First-principles data

1. PdRh6Cr in P4/mmm: r2SCAN meta-GGA formation energy -0.1 eV per atom
2. SrAl3In in I4/mmm, chemically disordered alloy: r2SCAN meta-GGA formation energy -0.3 eV per atom
3. WC2 in R-3m: r2SCAN meta-GGA formation energy 1.1 eV per atom
4. Mn3ZnTe4 in R3m: HSE06 hybrid DFT (remark: not the ground state) formation energy -0.7 eV per atom
5. SrSnTe2 in Cm: r2SCAN meta-GGA formation energy -1.1 eV per atom
6. Ga2Al2Co3Mn in P4mm, 2/2 superlattice: MS2 (remark: doubtful) formation energy -0.4 eV per atom
7. AcS in Fm-3m: r2SCAN meta-GGA formation energy -2.3 eV per atom
8. ScOI in Pmmn: r²SCAN+rVV10 formation energy -2.8 eV per atom
9. Ga2ZnGeO6 in P-3m1: rVV10 formation energy -1.7 eV per atom
10. ordered Ba0.75Sr0.25O2 in Immm: r2SCAN meta-GGA formation energy -2.1 eV per atom
11. rhombohedral zinc thioindate: rev-vdW-DF2 formation energy -0.7 eV per atom
12. rhombohedral potassium metaniobate in R3m: MS2 formation energy -2.7 eV per atom; vs measured: KNbO3 (orthorhombic perovskite, Amm2): formation enthalpy = -1336 kJ/mol (powder, 298 K, oxide melt solution calorimetry with thermochemical cycle)
13. Pb6SeS5 in P-62m: DFT (PBEsol) formation energy -0.5 eV per atom
14. La2NiRh2 in Immm: r2SCAN meta-GGA formation energy -0.6 eV per atom
15. Ga2Cu4Pt5Ni in C2/m: MACE-MPA-0 (machine-learned potential) formation energy -0.3 eV per atom
16. Sn2MnTiSr6O14 in Amm2: HSE06 hybrid DFT (remark: doubtful: it includes the strain energy of another functional's geometry) formation energy -2.6 eV per atom
17. Bi2Pb2S5 in P3m1, P3m1 ordered phase, 36% dissimilar pairs: SOGGA (remark: doubtful: it includes the strain energy of another functional's geometry) formation energy -0.4 eV per atom
18. Sc5SbTe4 in R-3m: r²SCAN+rVV10 formation energy -1.3 eV per atom
19. cementite (triiron carbide) in Pnma: rev-vdW-DF2 formation energy 0.0 eV per atom; vs measured: formation enthalpy = 25.1 kJ/mol (298 K)
20. PuCrHgO6 in P2_1/c: r2SCAN meta-GGA formation energy -1.9 eV per atom
21. MgAl2O4 in P21/c: r2SCAN meta-GGA formation energy -3.1 eV per atom; vs measured: MgAl2O4 (spinel, Fd-3m): formation enthalpy = -2300.3 kJ/mol (298 K)
22. AgSe2 in C2/m: r²SCAN+rVV10 formation energy 0.0 eV per atom
23. RuY2O6 in C2/c: r²SCAN+rVV10 formation energy -2.7 eV per atom
24. VFeTe3 in P2_1/m: r²SCAN+rVV10 formation energy -0.3 eV per atom